Simulation summary

Compound, Space group, System, measured, Theory, Remark, Result
ZrV3Co2, Fmm2, -, -, hybrid DFT (HSE06), -, formation energy 0.13 eV per atom
Ra2LaRuO6, "Fm-3m, No. 225", ruthenium-99 Mössbauer spectra, -, DFT (r2SCAN), -, isomer shift against Ru metal (Ru) 0.08 mm/s; quadrupole coupling (Ru) 0.00 mm/s; field gradient Vzz (Ru) 0.029 ×10²¹ V/m²; field gradient's asymmetry (Ru) 0.07
Fr2Cu2VTe4, "C222, No. 21", -, -, r2SCAN+rVV10, -, "electrons per atom (filled shells, Te 5p) 4.8; band centre from the Fermi level (filled shells, Te 5p) -2.83 eV"
alpha-sodium trioxovanadate(V), "C2/c, No. 15", -, -, DFT (r2SCAN), -, largest Pockels coefficient 0.00 pm/V; largest n3r 0.00 pm/V; largest n3r over the permittivity along the field 0.00 pm/V
BaCuSF (barium copper sulfur fluoride), "P4/nmm, No. 129", "point defect N_S, optimal growth conditions for forming the defect", -, r2SCAN with HSE06 band edges, -, formation energy with Fermi level at valence band top (charge -1) 5.01 eV
MnNi4Pt4, "I4/mmm, No. 139", -, -, DFT (r2SCAN), -, resistivity times mean free path along worst axis 9.98 ×10⁻¹⁶ Ω m²; spin polarisation of current 48 %
Cr2Ga, P-3m1, (10-11) surface, -, r2SCAN+rVV10, -, work function 3.62 eV
YNbO4 (yttrium niobate), "I4_1/amd, No. 141", -, "YNbO4 (monoclinic fergusonite, C2/c): band gap 4.55 eV (powder, UV-vis diffuse reflectance)", hybrid DFT (HSE06), -, calculated band gap 5.69 eV
KRu2O6, P-31m, -, -, hybrid DFT (HSE06), -, calculated least direct gap 0.57 eV
Ba4Bi2O, "I4mm, No. 107", "point defect Te_Bi, Wyckoff position 2a (0, 0, 0.53)", -, r2SCAN+rVV10 with HSE06 band edges, further charges may be stable, transition level below conduction band (+1/0) 0.01 eV
Zr4CuAl, "I422, No. 97", -, -, DFT (r2SCAN), -, plasma frequency 2.22 eV; rms Fermi velocity 2.45 ×10⁵ m/s; resistivity times mean free path 27.2 ×10⁻¹⁶ Ω m²; lowest plasma frequency 2.12 eV; highest plasma frequency 2.41 eV; resistivity times mean free path along best axis 27.0 ×10⁻¹⁶ Ω m²
AgAlSiSe4, I-4, -, -, DFT (r2SCAN), -, lowest optical phonon at the zone centre (negative if imaginary) 50.52 cm⁻¹; mean electronic relative permittivity 6.219; long-wavelength refractive index (mean over directions) 2.494
LuNiF6, "C2/m, No. 12", -, -, r2SCAN+U, -, nearest neighbours (Ni–F) 1.79 Å; nearest neighbours (Lu–F) 2.11 Å
Sr2Pd4Sn3Si, "P-4m2, No. 115", -, -, DFT (r2SCAN), -, permittivity at 633 nm (ε1) -11; permittivity at 633 nm (ε2) 9.0
BaPt2Sn, "Pnma, No. 62", -, -, DFT (r2SCAN), -, states at the Fermi level 0.51 per eV per atom
Ga8PAs3Sb4, "R3m, No. 160", -, -, DFT (r2SCAN), -, density 5.308 g/cm³; mean distance to the nearest neighbour 2.508 Å; lattice constant a 4.160 Å; lattice constant c 81.44 Å; mean distance from the Ga site to its 4 nearest neighbours 2.549 Å
PdB2O4, "I-42d, No. 122", "point defect S_O, 16e site (0.07, 0.66, 0.25)", -, r2SCAN with HSE06 band edges, -, zero phonon line (electron capture at charge +1) 1.88 eV; relaxation energy (electron capture at charge +1) 0.32 eV; mean phonon energy (electron capture at charge +1) 95 meV; lower bound on the Huang Rhys factor (electron capture at charge +1) 3.4; classical barrier to nonradiative capture (electron capture at charge +1) 1.89 eV; emission peak if radiative (electron capture at charge +1) 1.56 eV
Ca6CoN5, "P6_3/mcm, No. 193", -, -, DFT (r2SCAN), -, shear modulus 39.6 GPa; Young's modulus 102 GPa; Poisson ratio 0.29; density 3.02 g/cm³; hydrostatic bulk modulus 82.8 GPa; universal anisotropy index 0.88
YPSe2S2, "P-1, No. 2", -, -, r2SCAN+rVV10, -, energy above hull 22 meV/atom; cohesive energy 4.33 eV/atom; density 3.66 g/cm³
CaMgNiF6, "P-31c, No. 163", calculated at 300 K, -, r2SCAN+U, -, lattice thermal conductivity within one 100 nm grain (a) 5.9 W/(m K); lattice thermal conductivity within one 100 nm grain (b) 5.9 W/(m K); lattice thermal conductivity within one 100 nm grain (c) 4.1 W/(m K)
La5CuZn4, "P4/mmm, No. 123", -, -, DFT (r2SCAN), -, mean Bader basin volume (La) 25.4 Å³; mean Bader basin volume (Cu) 25.5 Å³; mean Bader basin volume (Zn) 26.8 Å³
Zr4AuN3, P63/mmc, "neutral Au vacancy, 48-atom cell", -, DFT (PBEsol), -, density of states within about 0.4 eV of the Fermi level 0.436 states/eV per atom
MgAlInSiO6, "R3, No. 146", -, -, DFT (PBEsol), -, mean electron effective mass 0.35 electron masses
LaYb4O(BO3)3, "Cm, No. 8", -, -, DFT (r2SCAN), -, "electrons per atom (filled shells, Yb 4f) 13.8; band centre from the valence band top (filled shells, Yb 4f) -0.17 eV; electrons per atom (filled shells, B 2p) 1.1; band centre from the valence band top (filled shells, B 2p) -8.88 eV; electrons per atom (filled shells, O 2p) 4.9; band centre from the valence band top (filled shells, O 2p) -7.08 eV"